First-principles data

Q: What does HSE06 hybrid DFT give for substitutional N on the O site in SnBi$_{12}$O$_{20}$ (I23) (Wyckoff site 8c, atomic coordinates 0.39, 0.39, 0.39) (remark: further charges may be stable)?
A: The (-1/+3) CTL above the VBM is 1.40 eV and the (-1/+3) CTL below the CBM is 2.11 eV.

Q: What does r2SCAN meta-GGA give for Li3TbDy2Se6 (C2/m) (remark: 4f levels left out)?
A: The theoretical smallest valence-to-conduction band separation at the same k-point is 2.51 eV.

Task: estimate the r2SCAN meta-GGA result for Ir$_2$Ta$_5$Ti (P$\bar{4}$m2).
Answer: plasma frequency ω$_p$ 3.90 eV, RMS Fermi velocity 4.30 ×10⁵ m/s, ρλ 15.4 ×10⁻¹⁶ Ω m², minimum plasma frequency 3.80 eV, maximum plasma frequency 4.08 eV and resistivity–mean free path product along the best axis 13.6 ×10⁻¹⁶ Ω m²

Task: estimate the a learned potential result for amorphous As32Ga15Se53.
Answer: mass density (ρ) 4.479 g/cm³, number density of atoms 35.357 atoms/nm³ and average coordination number Z 2.733

Task: estimate the r2SCAN meta-GGA result for Al$_2$Mo$_3$Si$_4$ (C2).
Answer: resistivity–mean free path product along the worst axis 32.2 ×10⁻¹⁶ Ω m²

Q: What does r2SCAN meta-GGA give for Ca6Si2O (Fm-3m)?
A: The E$_{form}$ is -1.00 eV/atom.

Task: estimate the r2SCAN+rVV10 result for Sm8CrTe13Cl (Cmc21).
Answer: plasma frequency ω$_p$ 0.42 eV, RMS Fermi velocity 2.06 ×10⁵ m/s, ρλ 680 ×10⁻¹⁶ Ω m², minimum plasma frequency 0.37 eV, maximum plasma frequency 0.50 eV and resistivity–mean free path product along the best axis 584 ×10⁻¹⁶ Ω m²

Q: What does r2SCAN+rVV10 give for a (01$\bar{1}$2) slab of CdS (cadmium sulfide) (R3m) (a half-occupied layer of Cd termination above S and, on the other side, a half-occupied layer of Cd termination above S and S)?
A: The surface energy averaged over both terminations is 0.75 J/m2, the occupied surface-state energy referenced to the valence band top is 1.04 eV and the azimuthally averaged mean surface stress (tensile > 0) is 0.0 N/m.

Q: What does TASK give for CaBeSi2N4 (I-4)?
A: The theoretical difference between the minimum direct gap and the fundamental gap with the TASK functional is 0.21 eV.

Q: What does r2SCAN meta-GGA give for TaLu$_3$O$_7$ (P$\bar{1}$)?
A: The occupation n_2p per O atom is 4.9 and the band center ε_2p − E$_{VBM}$ of occupied O states is -2.46 eV.

Task: estimate the r2SCAN + SOC result for holes in Ca2Bi (I4/mmm) (remark: The undoped crystal's own electrons and holes change the coefficient by 10 μV/K or more up to 10¹⁹ per cm³ at 300 K, up to 10²⁰ at 600 K and up to 10²¹ at 900 K, and the second set's often at heavier doping and lower temperature too. Those values, of which some even have their sign reversed, hang on the gap, and on giving electrons and holes the same relaxation time. r2SCAN usually makes a gap too narrow. HSE06 gives these bands a gap of 0.44 eV).
Answer: S at carrier concentration 1e+18 cm⁻³ and T = 300 K -49 μV K⁻¹, S at carrier concentration 1e+19 cm⁻³ and T = 300 K 168 μV K⁻¹, S at carrier concentration 1e+20 cm⁻³ and T = 300 K 231 μV K⁻¹ and S at carrier concentration 1e+21 cm⁻³ and T = 300 K 77 μV K⁻¹

Q: What does r2SCAN meta-GGA give for MnCu$_2$SiS$_4$ (Pmn2$_1$)?
A: The E$_{form}$ is -0.71 eV/atom.

Q: What does r2SCAN meta-GGA give for SnGa$_2$MgN$_4$ (Pmn2$_1$)?
A: The G is 85 GPa and the modulus of elasticity is 217 GPa.

Q: What does r2SCAN meta-GGA give for Zr5In3B (P63/mcm)?
A: The G is 65.7 GPa, the modulus of elasticity is 162 GPa, the Poisson coefficient is 0.23, the calculated density is 7.23 g/cm³, the bulk modulus under hydrostatic loading is 101 GPa and the universal anisotropy is 0.04.

Q: What does r2SCAN meta-GGA give for a (100) slab of Sr$_4$Ba$_5$ (I4/mmm) (Sr termination above 2 Ba and BaSr$_2$)?
A: The tensile surface stress τ averaged over in-plane directions is 0.3 N/m.

Q: What does HSE06 hybrid DFT give for SrP2 (P21/m)?
A: The theoretical band-gap energy is 0.00 eV.
Experimentally, SrP2 (P21/c) has a band gap of 1.3 eV (UV-vis spectroscopy).

Task: estimate the HSE06 hybrid DFT result for W$_5$Ta$_4$ (P$\bar{3}$m1).
Answer: E$_{form}$ -0.11 eV/atom

Q: What does HSE06 hybrid DFT give for substitutional Mg on the Y site in GaY$_3$S$_6$ (Cmc2$_1$) (on the 8b lattice site at 0.18, 0.4, 0.09)?
A: The (-1/+1) CTL above the VBM is 1.10 eV and the (-1/+1) CTL below the CBM is 1.99 eV.

Task: estimate the r2SCAN+D3(BJ) result for Sn$_2$ZrS$_4$Se$_2$ (Cm).
Answer: harmonic mean of the directional hole effective masses 0.451 m0

Task: estimate the r2SCAN meta-GGA result for ScWFe (Imma).
Answer: G 67.2 GPa, modulus of elasticity 174 GPa, Poisson coefficient 0.30, calculated density 9.62 g/cm³, bulk modulus under hydrostatic loading 139 GPa and universal anisotropy 0.21

Q: What does HSE06 hybrid DFT give for double perovskite CoCa$_2$TeO$_6$?
A: The theoretical smallest valence-to-conduction band separation at the same k-point is 3.61 eV and the theoretical band-gap energy (incl. SOC) is 3.61 eV.

Task: estimate the r2SCAN+rVV10 result for Cu$_2$Ba$_2$Se$_2$S (C2/m).
Answer: incompressibility 55 GPa

Task: estimate the optB88-vdW result for InTa$_3$ (P4/mmm).
Answer: electronic density of states near the Fermi level (within about 0.4 eV) 0.598 states/eV per atom

Task: estimate the r2SCAN+rVV10 result for C$_{10}$H$_{10}$Cl$_4$MnN$_2$ (C2/c).
Answer: theoretical band-gap energy 0.71 eV